Computed values

ErAs(001)//GaAs(001) interface (As-terminated), Zn_Ga substitutional (0.78×10¹⁴ atoms/cm²) was studied in DFT (r2SCAN) (remark: an idealized interface; this method failed its lab check on Si and Ge), where its segregation energy (from the interior of GaAs) equals 0.00 eV.
Within DFT (r2SCAN), cubic Zr4Rh7Ga6 [Im-3m] is found to have a quadrupole coupling size (Ga) of 1.01 MHz and a highest NQR line (Ga) of 0.507 MHz.
Conduction-band electrons in zircon-type ZrSiO4 was studied in PBEsol on HSE06 bands, where its drift mobility at 300 K (a) equals 6.8 cm²/(V s) and its drift mobility at 300 K (c) equals 1.8 cm²/(V s).
Ge substituting for Si (5-fold site) in Sr2Au4ZnSi3 [C222] (1 in 9) was studied in r²SCAN+SOC, where its density of states within about 0.4 eV of the Fermi level equals 0.368 states/eV per atom.
Within r²SCAN+U+rVV10, triclinic Bi2AlO5 [P1] (spin-unpolarized) is found to have a formation energy of -1.92 eV per atom.
Conduction-band electrons in trigonal Ho2O2S [P-3m1] was studied in hybrid DFT (HSE06), where its Seebeck coefficient at 300 K (doping 1e+18 per cm³) equals -495 μV/K, its Seebeck coefficient at 300 K (doping 1e+19 per cm³) equals -299 μV/K, its Seebeck coefficient at 300 K (doping 1e+20 per cm³) equals -128 μV/K and its Seebeck coefficient at 300 K (doping 1e+21 per cm³) equals -39 μV/K.
Within r²SCAN+rVV10, tetragonal AlGe2Sb [I-42d] is found to have a rise of the highest Raman-active line for 1% of linear compression of 13.8 cm⁻¹.
Within DFT (r2SCAN), cubic Pt2B [Fm-3m] is found to have an interband ε2 (0.5 eV) of 13, an interband ε2 (0.75 eV) of 11, an interband ε2 (1 eV) of 12, an interband ε2 (1.25 eV) of 14, an interband ε2 (1.5 eV) of 14 and an interband ε2 (2 eV) of 17.
orthorhombic Ag5SbSe4 [Cmc2_1] was studied in DFT (r2SCAN), where its field gradient Vzz (Sb) equals -23.0 ×10²¹ V/m², its field gradient's asymmetry (Sb) equals 0.20, its quadrupole coupling size (Sb) equals 302 MHz and its highest NQR line (Sb) equals 89.7 MHz.
cubic Fe3In [Pm-3n] was studied in PET-OMat-S (machine-learned potential), where its lowest optical phonon at the zone centre (negative if imaginary) equals 25.38 cm⁻¹.
Within DFT (r2SCAN), monoclinic PdCu4Zn [C2/m] is found to have a nearest neighbours (Cu–Cu) of 2.54 Å, a nearest neighbours (Cu–Zn) of 2.55 Å and a nearest neighbours (Pd–Zn) of 2.58 Å.
Within hybrid DFT (HSE06), 6H-SiC is found to have a calculated band gap of 2.92 eV. Measurements on it find a band gap of 3.0 eV (6H, indirect).
orthorhombic MgZn2S3 [Cmc2_1] was studied in r²SCAN shifted to the HSE06 gap, where its refractive index at 589 nm (along a) equals 2.24, its refractive index at 589 nm (along b) equals 2.24 and its refractive index at 589 nm (along c) equals 2.26.
Within DFT (r2SCAN), monoclinic Y11Ta5O28 [C2/m] is found to have a density of 6.81 g/cm³, an energy above competing phases of 28 meV/atom and a cohesive energy of 7.37 eV/atom.
Within DFT (r2SCAN), tetragonal CsPO2N2H4 [P4_32_12] is found to have a mean on site force constant (Cs) of 37 N/m, a mean on site force constant (P) of 983 N/m, a mean on site force constant (O) of 338 N/m, a mean on site force constant (N) of 689 N/m and a mean on site force constant (H) of 261 N/m.
monoclinic ordered SnSe0.75S1.25 [Cm] was studied in HSE06+D3(BJ), where its calculated smallest direct gap equals 1.927 eV and its hole mass (harmonic mean over directions) equals 0.774 m_e. In experiments on SnSe0.75S1.25 (alloy, P-3m1), the optical gap is 1.71 eV (300 K, piezoreflectance).
Within DFT (r2SCAN), a (010)-oriented surface of orthorhombic ordered In0.5Ga0.5N [Pmc2_1] (InN-terminated, with Ga beneath) is found to have a tensile surface stress averaged over directions of -0.5 N/m.
Within r²SCAN+rVV10, Ba2LaMnSe5 [Cmc21] is found to have a field gradient Vzz (La) of 4.74 ×10²¹ V/m², a field gradient's asymmetry (La) of 0.68, a quadrupole coupling size (La) of 23.6 MHz, a highest NQR line (La) of 4.81 MHz, a field gradient Vzz (Mn) of -5.26 ×10²¹ V/m² and a field gradient's asymmetry (Mn) of 0.79.
Within r²SCAN+rVV10, TaMoSi3C5 [P3m1] (remark: doubtful: the average over energy may be far from the value at the Fermi level itself, and can even change the other way) is found to have a density of states within about 0.2 eV of the Fermi level of 0.296 states/eV per atom.
Fe2RuRhPt2 [P4mm] (2 + 2 superlattice) was studied in DFT (PBEsol), where its calculated band gap equals 0.00 eV.
Within DFT (r2SCAN), cubic Li2CaSn [Fm-3m] is found to have a volume of 20.7 Å³ per atom.
Within DFT (r2SCAN), orthorhombic Ba6Ga5 [Immm] is found to have a magnetic moment of 0.10 μB per atom.
Within vdW-DF-cx, the (110) surface of CaYIr [F-43m] (7.1 Å film) is found to have a surface electron affinity of 2.34 eV.
tetragonal CuCrTeO6 [P4_2nm] (at a temperature of 300 K) was studied in DFT (r2SCAN), where its cubic forces at classical thermal displacements percent of harmonic equals 15, its four phonon percent of heat carrying phonons scattering equals 6 and its tunnelling percent of conductivity equals 3.